Calculations on lautite (CuAsS) (space group Pnma) with LAK (remark: doubtful: it includes the strain energy of another functional's geometry) yield a formation enthalpy of -0.30 eV/atom. Measurements on it find a formation enthalpy of -64.3 kJ/mol (at 298 K, by electromotive force measurements).
Calculations on Zr3GeS2Se6 (space group P1, #1) with PET-MAD-S 1.6 (machine-learned potential) (remark: doubtful: it includes the strain energy of another functional's geometry) yield a formation enthalpy of -1.22 eV/atom.
Calculations on intermetallic ZnIn5 (space group P-6m2, #187) with r²SCAN yield a formation enthalpy of 0.07 eV/atom.
With r²SCAN, we obtain for TaIr8As23 (space group Pm) a formation enthalpy of -0.43 eV/atom.
With r²SCAN, we obtain for La5YAl6 (space group Immm) a formation enthalpy of -0.39 eV/atom.
With r²SCAN, we obtain for barium bisulfide (space group Pnma, #62) a formation enthalpy of -1.11 eV/atom.
Calculations on Li2H4O2BrI (space group Pmm2, #25) with PBEsol yield a formation enthalpy of -1.30 eV/atom.
Calculations on LaAgSnTe3 (lanthanum silver tin telluride) (space group Cmcm, #63) with r2SCAN+rVV10 yield a formation enthalpy of -0.83 eV/atom.